Al2Cu (θ, I4/mcm, Z = 4) by measurement -> unit-cell volume 179.4 Å³, or 14.95 Å³ per atom
ZrMn2 (P63/mmc, Z = 4, powder, X-ray diffraction) by measurement -> unit-cell volume 181.4 Å³, or 15.12 Å³ per atom
Ag2SO4(NH3)4 (P-421c, 46 atoms per cell, single crystal, 298 K) by measurement -> unit-cell volume 455.9 Å³, or 9.91 Å³ per atom
Ge2Ni2Y (ThCr2Si2 type, I4/mmm, 10 atoms per cell) by measurement -> unit-cell volume 159.7 Å³, or 15.97 Å³ per atom